AlN, +2% biaxial strain in the (0001) plane / DFT (PBEsol) (remark: without LO-TO splitting) / ω_max(Γ) 699 cm-1; vs expt.: AlN (F-43m): highest zone-centre phonon 646 cm⁻¹ (film, infrared spectroscopic ellipsometry)
Ga2AlAs2Sb (space group I-4m2) / PET-OMAD-S (machine-learned potential) (remark: without LO-TO splitting) / ω_max(Γ) 350 cm-1